Computed values

Calculations on the (100) surface of Cd2ZnS3 (space group C2) (18.0 Å film) with Stillinger-Weber (force field) yield a surface formation energy of 1.01 J/m^2.

With LDA (VWN), we obtain for MgZn2O3 (space group P3m1) a theoretical min. direct gap of 1.313 eV. In the lab, MgZn2O3 (alloy, P63mc) shows a band gap of 3.99 eV (film, optical transmission).